4H-AlN, Co atom occupying an Al lattice site, Wyckoff position 2b at (1/3, 2/3, 0.25)
functional: HSE06
(+/0) thermodynamic transition level above the valence band edge: 0.69 eV
(+/0) thermodynamic transition level below the conduction band edge: 4.61 eV
(0/−) thermodynamic transition level above the valence band edge: 2.10 eV
(0/−) thermodynamic transition level below the conduction band edge: 3.21 eV

LuH$_{2}$Br, neutral H vacancy (10-fold site) in a sheet, 32-atom supercell
functional: HSE12
work function Φ: 3.86 eV

Rb$_{4}$BeP$_{2}$ in R$\bar{3}$m
functional: PET-OMat-S (machine-learned potential)
average volume per atom: 37.0 Å^3/atom

Nb$_{4}$GeC$_{2}$Sb in P$\bar{6}$m2
functional: r2SCAN
spectral width of the indefinite-permittivity range: 0.00 eV
avg. Im ε$_{inter}$ for λ from 800 to 2500 nm: 34

Pd(111) with a SrPd$_{5}$(0001) overlayer
functional: r²SCAN+rVV10
ideal work of separation: 3.45 J m-2
smallest cross-interface atomic separation: 2.70 Å
junction contact potential: -0.277 eV

HgCr$_{5}$Se$_{8}$ in C2/m
functional: r2SCAN
magnetisation μ$_{0M}$: 0.54 T
spin polarization of the density of states at the Fermi level: 99 %

Al$_{2}$B$_{3}$O$_{7}$(OH) in Fmm2
functional: r2SCAN
average volume per atom: 7.1 Å^3/atom
observed: Al2B3O7(OH) (Pnma): volume 12.45 Å³/atom (293 K, diffraction)

Lu2Si2O7 in P-1
functional: r²SCAN+SOC
SOC-corrected r2SCAN band gap: 5.22 eV
observed: Lu2Si2O7 (C2/m): optical gap 7.15 eV (10 K, exciton peak in synchrotron VUV luminescence excitation)

Ba$_{2}$InTaO$_{6}$ in Fm$\bar{3}$m
functional: SevenNet-0 (machine-learned potential)
average volume per atom: 14.8 Å^3/atom

(0 1 0)-oriented Ag$_{2}$Mo$_{2}$O$_{7}$ surface in P$\bar{1}$, terminated by 2 O, with O beneath
functional: r2SCAN
average surface stress (f$_{xx}$ + f$_{yy}$)/2 (positive in tension): 1.9 N/m

InSiTe3 in C2/m
functional: r²SCAN+rVV10 with HSE06 band edges
p-type limit of E$_{F}$ − E$_{V}$: 0.00 eV
n-type pinning energy below the conduction band minimum: -0.35 eV

LiF(100) contacted by Nb$_{2}$AlC(0001), fit 2
functional: r²SCAN+rVV10 with HSE06 band edges
remark: this method failed a lab check: a barrier's change between two metals on one substrate
electron Schottky barrier: 4.43 eV
hole Schottky barrier: 7.41 eV

(1 1 0)-oriented CaAgO$_{2}$ surface in Cmme, terminated by half a plane of CaAg, with 2 O beneath
functional: r2SCAN
out-of-plane displacement of outer silver atoms (positive away from the slab centre): -0.58 Å
out-of-plane displacement of outer calcium atoms (positive away from the slab centre): -0.34 Å

AgCuAl$_{2}$Se$_{4}$ in I$\bar{4}$2m, Se self-interstitial
functional: HSE06
(+/0) thermodynamic transition level above the valence band edge: 0.26 eV
(+/0) thermodynamic transition level below the conduction band edge: 1.49 eV
(0/2−) thermodynamic transition level above the valence band edge: 1.71 eV
(0/2−) thermodynamic transition level below the conduction band edge: 0.03 eV

SiAsSe in Pnna
functional: HSE06, with r²SCAN's spin-orbit correction
theoretical energy gap of the photodiode's absorbing layer: 2.60 eV

zinc-blende Si$_{0.5}$Ge$_{0.5}$ in F$\bar{4}$3m, complex of the Si vacancy and F at an interstitial site, ordered alloy
functional: r2SCAN
remark: v_Si–F_i(-2) can rearrange into a lower defect; F_i can rearrange into a lower defect
E$_{b}$ (positive means attraction) for V$_{Si}^{-}$ + F$_{i}^{-}$ -> (V$_{Si}$-F$_{i}$)$^{2-}$: 0.75 eV

Pr$_{5}$Bi$_{3}$ in P6$_{3}$/mcm
functional: r²SCAN+rVV10
unscreened plasma energy of the conduction electrons: 2.72 eV
smallest principal Drude plasma energy ħω_p: 1.97 eV
solar absorptivity of the opaque material: 56 %
visible light transmission (VLT) through a 10 nm film: 37 %
avg. Im ε$_{inter}$ for λ from 800 to 2500 nm: 14

Ag$_{4}$SiO$_{4}$ in P4$_{2}$/n, P atom occupying a Si lattice site
functional: r²SCAN with HSE06 band edges
remark: further charges may be stable
(+/0) thermodynamic transition level above the valence band edge: 1.71 eV
(+/0) thermodynamic transition level below the conduction band edge: 0.14 eV

TiNbC2 in P-6m2
functional: PET-OMAD-S (machine-learned potential)
average volume per atom: 12.5 Å^3/atom

Au$_{2}$Co$_{2}$TeO$_{6}$ in C2/m
functional: r2SCAN
unit-cell edge length a: 5.347 Å
unit cell dimension b: 9.278 Å
unit-cell edge length c: 6.336 Å
theoretical density: 8.004 g cm⁻³
avg. NN distance r$_{NN}$: 1.987 Å
β angle of the conventional unit cell: 103.9 degrees

ordered CdSe$_{0.2}$Te$_{0.8}$ in I$\bar{4}$
functional: PBEsol
bulk modulus B$_{0}$: 43 GPa

Ba$_{4}$InBi in C2/c
functional: r2SCAN
Ba 5p orbital occupancy per atom: 6.0
occupied Ba 5p band center relative to the Fermi level: -14.58 eV
In 5s orbital occupancy per atom: 1.7
occupied In 5s band center relative to the Fermi level: -4.79 eV
In 5p orbital occupancy per atom: 3.4
occupied In 5p band center relative to the Fermi level: -0.64 eV

WCdSr2O6 in No. 14
functional: r2SCAN
Froehlich coupling parameter of the electron polaron: 3.53
e⁻ polaron binding energy: 241 meV
⟨ħω_LO⟩: 65 meV

In$_{2}$LuAlSe$_{4}$S$_{2}$ in P1
functional: PBEsol
hole effective mass m$_{h}$* harmonically averaged over directions: 0.679 m_0
Hill shear modulus: 27.40 GPa
Hill-averaged Young's modulus: 72.95 GPa
maximum zone-centre vibrational frequency of the computational cell: 310.3 cm^-1
energy relative to the composition-weighted average of In$_{2}$LuAlS$_{6}$ and In$_{2}$LuAlSe$_{6}$ in their R3 forms: 7.555 meV atom⁻¹
Voigt-Reuss-Hill Poisson ratio ν$_{VRH}$: 0.331